Computed values

Formula & Space group & System & Functional & Remark & net magnetic moment μ [μ_B/atom] & expt. \\
\hline
Li₂MnUTe₄ & P2/m & - & r²SCAN+rVV10 & - & 0.9 & - \\
Nb₂V₄O₉ & Cc & - & HSE06 & the magnetic order is undecided & 0.0 & - \\
CoRh3Pt12 & P4/mmm & - & r2SCAN & - & 0.5 & - \\
perovskite praseodymium scandium oxide & - & - & r2SCAN & 4f moments left out & 0.0 & - \\
MnCo₃ & P4/mmm & - & r2SCAN & - & 2.3 & Co0.75Mn0.25 (alloy, Fm-3m): saturation moment per atom 0.5 μB (magnetisation) \\
ThP2O7 & P-1 & - & HSEsol & - & 0.0 & - \\
magnesium dihydride & Cmce & - & HSE06+D3 & - & 0.0 & - \\
DyIrSi3 & I4mm & -1% uniaxial strain along [100] & MVS & doubtful: the cells may be in different spin or electronic states, so their differences needn't come from the stated change & 0.9 & - \\